formula  symmetry  case  theory  remark  result  measured
Na<sub>2</sub>AuSb  Cmcm  temperature: 600, bands: hse06, carriers: holes, doping: 19  AMSET without the carriers' screening of phonons (r2SCAN's bands fitted to HSE06's, with spin-orbit coupling)  -  share of polar phonons in the pure crystal's scattering of holes at 600 K 95 %; rate at which polar phonons scatter holes in the pure crystal at 600 K 124.7 per ps; conductivity with 10¹⁹ holes per cm³ at 600 K by AMSET 39 S/cm; Seebeck coefficient with 10¹⁹ holes per cm³ at 600 K by AMSET 356 μV/K  -
Ta<sub>4</sub>CoP  I422  -  r2SCAN  -  quadrupole coupling size (Co) 74.0 MHz; highest NQR line (Co) 15.9 MHz; field gradient Vzz (P) 2.49 ×10²¹ V/m²; field gradient's asymmetry (P) 0.00  -
InGa2Al2P3Sb2  C2  -  r2SCAN  doubtful  mean electron mass 0.16 electron masses  -
AgAlS2  R-3m  +1% biaxial strain in the (0001) plane  r2SCAN  -  volume 19.9 Å³ per atom  unstrained AgAlS2 (P3m1): volume 18.14 Å³/atom (diffraction)
RhAuBi<sub>2</sub>  P-3m1  -  r2SCAN  -  states at the Fermi level per eV per atom of its element (Rh 4d) 0.70; states at the Fermi level per eV per atom of its element (Au 5d) 0.18; states at the Fermi level per eV per atom of its element (Bi 6s) 0.054; states at the Fermi level per eV per atom of its element (Bi 6p) 0.56  -
LaAsO<sub>3</sub>  P2<sub>1</sub>/c  -  r2SCAN  -  isochoric specific heat at 298 K 0.382 J/(g K)  -
L10 AuCu  P4/mmm  -1.6% strain applied along the [001] axis  EAM (force field)  -  volume 14.4 Å³ per atom  unstrained AuCu (P4/mmm): volume 14.39 Å³/atom (diffraction)
Sr<sub>3</sub>GeS<sub>4</sub>  Pmm2  -  r2SCAN+rVV10  -  mean Bader charge (Sr) 1.52 e; mean Bader charge (Ge) 0.84 e; mean Bader charge (S) -1.35 e  -
BaAuSbTe<sub>3</sub>  P2<sub>1</sub>/m  -  r2SCAN+rVV10  -  shear modulus 19.1 GPa; Young's modulus 48.5 GPa; Poisson ratio 0.27; density 7.06 g/cm³; hydrostatic bulk modulus 34.2 GPa; universal anisotropy index 1.2  -
RbScMnCl<sub>6</sub>  P312  -  LDA  -  net moment 0.56 μB per atom  -
Li6CaAmO6  P-31c  -  r2SCAN  -  site moments (Am) 4.64 μB; site moments (O) -0.03 μB  -
hexagonal CsCdBr<sub>3</sub>  -  cadmium self-interstitial  r2SCAN+rVV10 with HSE06 band edges  further charges may be stable  transition level above valence band (+2/+1) 2.32 eV; transition level below conduction band (+2/+1) 1.80 eV; transition level above valence band (+1/0) 2.64 eV; transition level below conduction band (+1/0) 1.48 eV  -
amorphous In<sub>0.47</sub>Zn<sub>0.3</sub>Ga<sub>0.23</sub>O<sub>1.35</sub>  -  -  r2SCAN+rVV10  a learned potential made the glass  Cahill-Pohl minimum thermal conductivity at 300 K 0.92 W/(m K); Cahill-Pohl minimum thermal conductivity at high temperature 1.0 W/(m K); longitudinal speed of sound 4.96 km/s; transverse speed of sound 2.50 km/s  -
(0001)-oriented Ba<sub>3</sub>SrTa<sub>2</sub>O<sub>9</sub> surface  P-3m1  half a layer of Sr termination above Ba  r2SCAN  -  surface energy 1.01 J/m²  -
Cu2ZnIn2S5  Cm  Cr on Zn's site  r2SCAN with HSE06 band edges  -  zero phonon line (electron capture at charge +1) 0.70 eV; relaxation energy (electron capture at charge +1) 0.15 eV; mean phonon energy (electron capture at charge +1) 34 meV; lower bound on the Huang Rhys factor (electron capture at charge +1) 4.4; classical barrier to nonradiative capture (electron capture at charge +1) 0.49 eV; emission peak if radiative (electron capture at charge +1) 0.54 eV  -
GaGeSe  P-3m1  -  r2SCAN+D4 with independent particles and HSE06's gap, where absorption reaches 1 per μm  -  photon energy at which absorption reaches 1 per μm 1.05 eV  -
rhombohedral KZn2NpCl8  R-3  -  r2SCAN+U  -  site moments (Np) 3.72 μB  -
GeBr2F10  P21/c  holes  r2SCAN with spin–orbit coupling  The holes are so heavy that they may hop rather than move in bands, which the calculation assumes  highest power factor over relaxation time (300 K) 5.1 ×10¹⁰ W/(m K² s); highest power factor over relaxation time (600 K) 4.3 ×10¹⁰ W/(m K² s); highest power factor over relaxation time (900 K) 3.3 ×10¹⁰ W/(m K² s)  -
Kr  P6<sub>3</sub>/mmc  -1% strain applied along the [1-100] axis  r2SCAN+D3(BJ)  doubtful: two programs disagree under rVV10  hole mass (harmonic mean over directions) 2.239 m_e  -
Ba<sub>4</sub>AgGaO<sub>6</sub>  Cmcm  under 20 GPa  r2SCAN  -  mean electron mass 0.64 electron masses  -
Ni<sub>3</sub>Zn<sub>2</sub>  R-3m  -  r2SCAN  -  interband ε2 (3 eV) 8.5; interband ε2 (5 eV) 9.0  -
RuTeS  P2<sub>1</sub>3  -  r2SCAN+rVV10  -  energy of formation -0.51 eV per atom  -
Ca<sub>2</sub>LaPdPt<sub>2</sub>Sn<sub>3</sub>  Amm2  -  r2SCAN  -  elastic constant (C11) 129 GPa; elastic constant (C12) 65.7 GPa; elastic constant (C13) 64.3 GPa; elastic constant (C22) 137 GPa; elastic constant (C23) 62.9 GPa; elastic constant (C33) 137 GPa  -
CuCd<sub>2</sub>NpO<sub>6</sub>  C2/m  -  r2SCAN+U  -  energy above hull 24 meV/atom; density 7.85 g/cm³; formation energy with spin-orbit coupling -1.978 eV/atom  -